## Zr3Ni3PdAs4 in Pm
r²SCAN results
volume: 17 A^3/atom

## Cm(H2PO2)3·H2O in P-1
r2SCAN+rVV10 results
volume: 11 A^3/atom

## RbTlS in P3m1
r2SCAN+rVV10 results
volume: 33 A^3/atom

## LiCuMg3Se4 in P-43m, no spin
r²SCAN results
volume: 24 A^3/atom

## NbW3S4Se4 in Imm2, uniaxial strain ε = +2% along [001]
r2SCAN+D3(BJ) results
volume: 20 A^3/atom

## Sc2SiSe in R-3m
r²SCAN results
volume: 21 A^3/atom

## VFeCoPt in Pmmm
r²SCAN results
volume: 13 A^3/atom

## VCuGa2 in P4/mmm
DFT-LDA results
volume: 13 A^3/atom

## NaNpBr5 in C2/c
r2SCAN+rVV10 results
volume: 34 A^3/atom

## CaMgTl2BrCl5 in P1, at 1 GPa
GGA-PBEsol results
volume: 26 A^3/atom

## TiNbVBi in I4/mmm, biaxially strained by +1% in the (100) plane
HSE results
volume: 18 A^3/atom

## Ba3SeO6 in R-3
r²SCAN results
volume: 16 A^3/atom

## MgZnAsH in R-3m
r²SCAN results
volume: 15 A^3/atom

## Zr3TaAl2C2 in P-3m1
r²SCAN results
volume: 17 A^3/atom

## La2SiP in Cmcm
DFT-LDA results
volume: 26 A^3/atom

## TaAu4 in I4/m
optB88-vdW results
volume: 18 A^3/atom

## LuZrCdTl5 in Pmmm
r²SCAN results
volume: 24 A^3/atom

## CePuPt2As2 in P-3m1
r²SCAN results
volume: 21 A^3/atom

## V2O3(SeO3)2 in P21/c
r2SCAN+rVV10 results
volume: 13 A^3/atom
experimental value: volume 13.23 Å³/atom (293 K, diffraction)

## silicon(IV) selenide (SiSe2) in Ibam
HSE06+D3 results
volume: 26 A^3/atom
experimental value: volume 28.25 Å³/atom (diffraction)

## alpha-stannous selenide in Pnma, spin polarization neglected
r2SCAN+rVV10 results
volume: 27 A^3/atom
experimental value: SnSe (Fm-3m): volume 27.27 Å³/atom (diffraction)

## RhGa3 in P42/mnm
AM05 results
volume: 17 A^3/atom
experimental value: RhGa3 (Cmc21): volume 15.56 Å³/atom (diffraction)

## Zr3ZnGa3 in C2/m
r²SCAN results
volume: 18 A^3/atom

## IrPdCuGa in F-43m
GGA-PBEsol results
volume: 13 A^3/atom

## full-Heusler Co2FeAl
DFT-LDA results
volume: 11 A^3/atom

## CoSeO4·5H2O in P-1
r2SCAN+U+rVV10 results
volume: 9 A^3/atom

## Al5Ga in C2
r²SCAN results
volume: 23 A^3/atom

## AlSiAs3 in Pnma
r²SCAN results
volume: 20 A^3/atom

## Li5ReN4 in Pmmn
r2SCAN+rVV10 results
volume: 11 A^3/atom

## C6H15NO4 in P-3
r2SCAN+rVV10 results
volume: 7 A^3/atom
experimental value: volume 7.64 Å³/atom (300 K, diffraction)

## Bi2ZnRhO6 in R3
r²SCAN results
volume: 13 A^3/atom

## TiSiC2 in P-4m2, 4.5 GPa
GGA-PBEsol results
volume: 11 A^3/atom